First-principles data

Formula & Space group & experiment & Theory & Calculated band gap E$_g$ [eV] \\
\hline
InGaS$_3$ & P-3m1 & InGaS3 (P61): band gap 2.73 eV (imaging spectroscopic ellipsometry) & G0W0 with spin-orbit coupling & 1.96 \\